Simulation summary

Task: estimate the DD-RSH-CAM result for a Cu antisite on the Ca site in CaCu2S2 in P-3m1.
Answer: (0/−) defect level above the top of the valence band 0.07 eV and (0/−) defect level below the bottom of the conduction band 2.89 eV

Q: What does PBE0 give for a complex of a substitutional N impurity at the O site and a substitutional Y impurity at the Ge site in alpha-quartz germania (remark: N_O–Y_Ge can rearrange into a lower defect; the host may rearrange around N_O–Y_Ge(+1); the host may rearrange around N_O–Y_Ge(+2))?
A: The (2+/+) defect level above the top of the valence band is 2.18 eV.

Task: estimate the r2SCAN + SOC result for electrons in the conduction band of yttrium pyrosilicate in P21/m.
Answer: absolute Seebeck coefficient S(T = 600 K) at doping level N = 1e+18 cm⁻³ -493 uV/K, absolute Seebeck coefficient S(T = 600 K) at doping level N = 1e+19 cm⁻³ -297 uV/K, absolute Seebeck coefficient S(T = 600 K) at doping level N = 1e+20 cm⁻³ -123 uV/K and absolute Seebeck coefficient S(T = 600 K) at doping level N = 1e+21 cm⁻³ -46 uV/K

Q: What does PBEsol give for iron carbide in Pnma?
A: The average volume per atom is 9.0 A^3/atom.
Experimentally, it has a volume of 9.69 Å³/atom (260 K, diffraction).